Within r²SCAN, CsS in P-62m is found to have a formation energy from the elements of -1.1 eV/atom. Within r²SCAN, AlGaInP3 in P3m1 is found to have a formation energy from the elements of -0.5 eV/atom. K2PtO2 in Immm was studied in r2SCAN+rVV10, where its formation energy from the elements equals -1.2 eV/atom. Within r²SCAN, PbCaSr2O4 in Fmm2 is found to have a formation energy from the elements of -2.6 eV/atom. Within PBE, PtAs2 in Pa-3 (remark: doubtful: it includes the strain energy of another functional's geometry) is found to have a formation energy from the elements of -0.5 eV/atom. In the lab, PtAs2 (Pa-3) shows a formation enthalpy of -175.7 kJ/mol (powder, 298 K, torsion effusion decomposition pressures). K2S2 in P-62m was studied in r2SCAN+rVV10, where its formation energy from the elements equals -1.1 eV/atom. Measurements on it find a formation enthalpy of -432 kJ/mol (powder, 298.15 K, National Bureau of Standards selected value from evaluated thermochemical measurements). CaB6 in Pm-3m was studied in PET-OMAD-S (machine-learned potential), where its formation energy from the elements equals -0.4 eV/atom. In the lab, it shows a formation enthalpy of -28.6 kcal/mol, or -0.177 eV/atom (298 K). FeSe in P63/mmc was studied in rev-vdW-DF2, where its formation energy from the elements equals -0.1 eV/atom. Measurements on FeSe (P63/mmc) find a formation enthalpy of -75 kJ/mol (NiAs type, 298 K). Within r²SCAN, NbMnBa2O6 in I4/mmm is found to have a formation energy from the elements of -3.0 eV/atom. Within r²SCAN, InAu2 in Pnma is found to have a formation energy from the elements of -0.2 eV/atom. Within r2SCAN+rVV10, Ra2P2Se6 in P21/c is found to have a formation energy from the elements of -1.2 eV/atom. Rb3NaBr4 in Pm-3m was studied in LDA, where its formation energy from the elements equals -1.9 eV/atom.